Calculated properties

With DFT-r2SCAN, we obtain for hexagonal Zn₃PdLa (space group P6₃/mmc) a CIE L* of 81, a CIE 1976 a* coordinate of 0.00, a colour coordinate b* of 4 and a C* value in CIELAB color space of 4. With DFT-r2SCAN, we obtain for monoclinic AuCuSb₄ (space group P2₁/c) a resistivity–mean free path product along the worst axis of 18.2 ×10⁻¹⁶ Ω m². With r²SCAN with HSE06 band edges, we obtain for Zr3Hf on amorphous ZrO2 (remark: a learned potential made the glass; doubtful) a hole injection barrier of 4.199 eV. With r²SCAN+rVV10, we obtain for C12H18N2S4 (space group P21/c) an energy above the ground-state hull of 178 meV per atom, a cohesive energy of 4.38 eV per atom and a calculated density of 1.50 g/cc. Calculations on Y4GeTe2Se (space group P2/m) with r²SCAN+rVV10 yield a nearest-neighbour Y–Ge distance of 2.83 Å, a nearest-neighbour Y–Se distance of 2.90 Å and a nearest-neighbour Y–Te distance of 3.08 Å. With r²SCAN+rVV10, we obtain for the MoO₂ (100) (P4₂/mnm)/HfS₂ (0001) (P3̄m1) interface (remark: this method failed a lab check: work of separation) a work of interfacial separation of 0.24 J/m^2. With DFT-r2SCAN, we obtain for tetragonal Rh₄SrP₃ (space group P4/mmm) a B_0 of 124 GPa. Calculations on andalusite (Al₂SiO₅) (at 600 kelvin) with DFT-r2SCAN yield a size of cubic forces relative to harmonic forces in per cent for classical thermal motion of 17, a four-phonon percentage of the total scattering rate of heat-carrying phonons of 11 and a coherence contribution to lattice thermal conductivity in percent of 21. Calculations on monoclinic Mg₂Ag₃P₅O₁₆ (space group P2/c) with r²SCAN shifted to the HSE06 gap yield an absorption threshold for vertical transitions at α = 1 μm⁻¹ of 5.51 eV, a calculated absorption onset relative to the band gap of 1.06 eV, an absorption threshold for vertical transitions at α = 10 μm⁻¹ of 7.51 eV, an α_dir(589 nm) of 0.00 per μm and an ideal solar cell efficiency η (thickness L = 0.5 μm, direct absorption) of 0.0 %. With PBEsol+DMFT, we obtain for NbMoCu6 (space group P4/mmm) a maximum dynamically screened moment of a d shell in the paramagnetic state of 0.236 Bohr magnetons, a largest instantaneous d-shell magnetic moment of 1.866 Bohr magnetons and a quasiparticle mass enhancement of 1.151. With DFT-r2SCAN, we obtain for tetragonal MnTlSeF₂ (space group P4/mmm) an average QTAIM charge of Tl of 0.74 e, an average QTAIM charge of Mn of 1.60 e, an average QTAIM charge of Se of -0.71 e and an average QTAIM charge of F of -0.81 e. Calculations on cubic pyrochlore cadmium niobate with DFT-r2SCAN yield an average volume per atom of 12.7 Å3/atom. Experiment gives Cd2Nb2O7 (Fd-3m) a volume of 12.67 Å³/atom (diffraction). With DFT-r2SCAN, we obtain for monoclinic V₂La₂N₃ (space group C2/m) an average volume of lanthanum atoms by Bader partitioning of 20.9 Å³, an average volume of vanadium atoms by Bader partitioning of 11.4 Å³ and an average volume of nitrogen atoms by Bader partitioning of 12.8 Å³. With r²SCAN+rVV10, we obtain for triclinic TaRbH₂Cl₈ (space group P1̄) an energy above the ground-state hull of 27 meV per atom, a cohesive energy of 3.47 eV per atom, a calculated density of 2.95 g/cc and a formation energy with SOC of -1.445 eV per atom. With DFT-HSE06, we obtain for tetragonal AuZr (space group P4/nmm) (remark: doubtful: it includes the strain energy of another functional's geometry) a formation energy from the elements of -0.58 eV per atom. With DFT-r2SCAN, we obtain for hexagonal SnGaZn₂Zr₂ (space group P6̄m2) (in the Zr₂Zn₂GaAl lattice) a density of states within about 0.2 eV of the Fermi energy of 0.263 states/eV per atom, an unscreened plasma energy averaged over polarisation directions of 4.096 eV, a basal-plane Drude plasma energy ħω_p of 2.321 eV, a bare c-axis plasma frequency ω_p,c of 6.290 eV, an orientation-averaged ρλ product of 19.51 10⁻¹⁶ Ω m² and a basal-plane ρλ of 50.87 10⁻¹⁶ Ω m².